- CoIrPt14 (Amm2): r2SCAN E_above_hull 63 meV atom⁻¹, cohesive energy per atom 5.69 eV/atom, total DOS at the Fermi energy 1.39 per eV per atom, γ_bare 52.5 mJ/(mol K²), volumetric mass density 20.5 g/cm3, formation energy with SOC 0.022 eV/atom
- Pt5Ga (Cmmm, #65): r2SCAN E_above_hull 21 meV atom⁻¹, cohesive energy per atom 5.51 eV/atom, total DOS at the Fermi energy 0.88 per eV per atom, γ_bare 12.42 mJ/(mol K²), volumetric mass density 19.21 g/cm3, formation energy with SOC -0.275 eV/atom
- NbPd2Pt (I4/mmm, #139): r2SCAN E_above_hull 18 meV atom⁻¹, cohesive energy per atom 5.62 eV/atom, total DOS at the Fermi energy 0.49 per eV per atom, γ_bare 4.64 mJ/(mol K²), volumetric mass density 13.49 g/cm3, formation energy with SOC -0.534 eV/atom
- GdMnSi (P4/nmm, #129): r2SCAN E_above_hull 0.0 meV atom⁻¹, cohesive energy per atom 4.63 eV/atom, total DOS at the Fermi energy 0.37 per eV per atom, γ_bare 2.64 mJ/(mol K²), volumetric mass density 6.74 g/cm3
- Th2SbN2 (I4/mmm): r2SCAN E_above_hull 0.0 meV atom⁻¹, cohesive energy per atom 6.55 eV/atom, total DOS at the Fermi energy 0.18 per eV per atom, γ_bare 2.05 mJ/(mol K²), volumetric mass density 8.94 g/cm3, formation energy with SOC -1.756 eV/atom [measured: density 9.17 g/cm³ (U2N2Sb type, X-ray density)]
- Ca2Ru5Ga9 (I4/mmm): r2SCAN E_above_hull 0.0 meV atom⁻¹, cohesive energy per atom 4.30 eV/atom, total DOS at the Fermi energy 0.25 per eV per atom, γ_bare 9.6 mJ/(mol K²), volumetric mass density 7.99 g/cm3
- ScMgCu4Al2 (P4/mmm, #123): r2SCAN E_above_hull 61 meV atom⁻¹, cohesive energy per atom 3.85 eV/atom, total DOS at the Fermi energy 0.30 per eV per atom, γ_bare 5.60 mJ/(mol K²), volumetric mass density 5.48 g/cm3
- Nb3Cr (R-3m, #166): r2SCAN E_above_hull 130 meV atom⁻¹, cohesive energy per atom 5.57 eV/atom, total DOS at the Fermi energy 0.86 per eV per atom, γ_bare 8.16 mJ/(mol K²), volumetric mass density 8.16 g/cm3
- BaZn3Ga2 (C2/m, #12): r2SCAN E_above_hull 109 meV atom⁻¹, cohesive energy per atom 2.28 eV/atom, total DOS at the Fermi energy 0.26 per eV per atom, γ_bare 3.72 mJ/(mol K²), volumetric mass density 6.42 g/cm3
- Sc6Fe2Al (Immm): r2SCAN E_above_hull 54 meV atom⁻¹, cohesive energy per atom 4.25 eV/atom, total DOS at the Fermi energy 0.77 per eV per atom, γ_bare 16.29 mJ/(mol K²), volumetric mass density 3.70 g/cm3
- Sr2Ni4GaGe3 (P-4m2, #115): r2SCAN E_above_hull 38 meV atom⁻¹, cohesive energy per atom 4.14 eV/atom, total DOS at the Fermi energy 0.62 per eV per atom, γ_bare 14.7 mJ/(mol K²), volumetric mass density 6.70 g/cm3
- Nb4VNi4P4 (I4/m, #87): r2SCAN E_above_hull 0.0 meV atom⁻¹, cohesive energy per atom 5.73 eV/atom, total DOS at the Fermi energy 0.45 per eV per atom, γ_bare 13.9 mJ/(mol K²), volumetric mass density 7.70 g/cm3
- Sc2Ir2Ga3 (C2/m, #12): r2SCAN E_above_hull 35 meV atom⁻¹, cohesive energy per atom 5.25 eV/atom, total DOS at the Fermi energy 0.46 per eV per atom, γ_bare 7.56 mJ/(mol K²), volumetric mass density 9.56 g/cm3, formation energy with SOC -0.837 eV/atom
- CaAg4F7 (P-1, #2): r2SCAN E_above_hull 88 meV atom⁻¹, cohesive energy per atom 3.53 eV/atom, total DOS at the Fermi energy 0.09 per eV per atom, γ_bare 2.4 mJ/(mol K²), volumetric mass density 5.41 g/cm3
- CuV2(PO4)3 (C2, #5): r2SCAN+U E_above_hull 24 meV atom⁻¹, total DOS at the Fermi energy 0.23 per eV per atom, γ_bare 9.7 mJ/(mol K²), volumetric mass density 3.48 g/cm3
- CeNi9In2 (P4/mbm, #127): r2SCAN E_above_hull 19 meV atom⁻¹, cohesive energy per atom 4.43 eV/atom, total DOS at the Fermi energy 0.89 per eV per atom, γ_bare 25.2 mJ/(mol K²), volumetric mass density 9.22 g/cm3 [measured: Sommerfeld coefficient 72 mJ/(mol K²) (from the heat capacity, on a polycrystal)]